First-principles data

With r²SCAN, we obtain for W₂Cr₃Ge [R3̄m, rhombohedral] a ΔHf of 0.1 eV per atom.
Calculations on ZrRuNiIn [F4̄3m, cubic] with MACE-MPA-0 (machine-learned potential) yield a ΔHf of -0.4 eV per atom.
Calculations on KTlCdSnS4 [I222] with PET-OMat-S+D3(BJ) (machine-learned potential) yield a ΔHf of -0.8 eV per atom.
Calculations on Y₂SeS₂ [C2/c, monoclinic] with r2SCAN+SOC yield a ΔHf of -2.3 eV per atom.
Calculations on Mg₂HfSn₂Se₈ [P4₃, tetragonal] with r2SCAN+rVV10 yield a ΔHf of -0.9 eV per atom.
With vdW-DF3-opt2, we obtain for delta-titanium mononitride a ΔHf of -2.0 eV per atom. Measurements on it find a formation enthalpy of -336.6 kJ/mol (face-centred cubic, 298 K).
With LAK, we obtain for Mg₄NiSTe₄ [I4̄, tetragonal] (remark: doubtful: it includes the strain energy of another functional's geometry) a ΔHf of -0.9 eV per atom.
Calculations on Pb₁₂Ti₁₁RuO₃₅F [Fmm2, orthorhombic] with r²SCAN yield a ΔHf of -2.4 eV per atom.
Calculations on C₁₀H₁₄CuN₄O₁₂ [P1̄, triclinic] with r2SCAN+rVV10 yield a ΔHf of -0.7 eV per atom.
With PET-OMat-S (machine-learned potential), we obtain for LaAg2Zn [C2/c] a ΔHf of -0.3 eV per atom.
With r²SCAN, we obtain for YbAgF4 [I4/mcm] a ΔHf of -3.1 eV per atom.
With LDA, we obtain for Lu₂Mn₃NiSn₄ [C222, orthorhombic] (remark: doubtful: it includes the strain energy of another functional's geometry) a ΔHf of 0.0 eV per atom.
With r²SCAN, we obtain for ScTaNbO₆ [P4₂nm, tetragonal] a ΔHf of -3.2 eV per atom.
With PBEsol, we obtain for La₃TaN₄ [C2/m, monoclinic] a ΔHf of -1.4 eV per atom.
Calculations on CuMg2IrO6 [P21/c] with r2SCAN+U yield a ΔHf of -1.7 eV per atom.
With r²SCAN, we obtain for MoPt₆Ga [P4/mmm, tetragonal] a ΔHf of -0.3 eV per atom.
With r2SCAN+U, we obtain for jarosite-type RbFe₃(SeO₄)₂(OH)₆ a ΔHf of -1.3 eV per atom.
With SCAN+rVV10, we obtain for ordered Hg₀.₄Mg₀.₆Se [R3m, rhombohedral] (remark: doubtful: it includes the strain energy of another functional's geometry) a ΔHf of -0.9 eV per atom.
Calculations on TlCu₃S₂ [P3̄m1, trigonal] with r²SCAN yield a ΔHf of -0.3 eV per atom. In experiments on TlCu3S2 (C2/m), the formation enthalpy is -159 kJ/mol, or -0.275 eV/atom (298 K, EMF).
Calculations on Sn2Ge3Te5 [R-3m] with HSE06 (remark: doubtful: it includes the strain energy of another functional's geometry) yield a ΔHf of -0.1 eV per atom.
Calculations on LaTa₂Fe₃ [P4/mmm, tetragonal] with r2SCAN+rVV10 (remark: doubtful: a missing or small moment may come from starting with too little spin, or none) yield a ΔHf of 0.2 eV per atom.
Calculations on HfPd₅In₂ [I4/mmm, tetragonal] with r²SCAN yield a ΔHf of -0.7 eV per atom.
Calculations on FrHCl₆ [C2/m, monoclinic] with r2SCAN+rVV10 yield a ΔHf of -0.8 eV per atom.
Calculations on TbHoNCl₃ [C2/m, monoclinic] with r2SCAN+rVV10 yield a ΔHf of -2.5 eV per atom.
Calculations on Ag₂P₃O₉ [P6₃/mcm, hexagonal] with r²SCAN yield a ΔHf of -1.8 eV per atom.
With rev-vdW-DF2, we obtain for In₂Te₃ (diindium tritelluride) [Imm2, orthorhombic] a ΔHf of -0.3 eV per atom. Experiment gives In2Te3 (F-43m) a formation enthalpy of -192 kJ/mol.
Calculations on Cu₂ZnPbTe₄ [I4̄2m, tetragonal] with PBEsol yield a ΔHf of -0.1 eV per atom.
Calculations on WCo₄Pt [F4̄3m, cubic] with r²SCAN yield a ΔHf of 0.0 eV per atom.
Calculations on Sc2Ni6Si [P-3m1] with r²SCAN yield a ΔHf of -0.5 eV per atom.
Calculations on CsLiCdSe₂ [Cm, monoclinic] with vdW-DF3-opt2 (remark: doubtful: it includes the strain energy of another functional's geometry) yield a ΔHf of -1.1 eV per atom.
With r²SCAN, we obtain for Cr₅Sn [Cmmm, orthorhombic] a ΔHf of 0.4 eV per atom.
With optB88-vdW, we obtain for Be₂CdZn₂Se₅ [R3m, rhombohedral] a ΔHf of -0.7 eV per atom.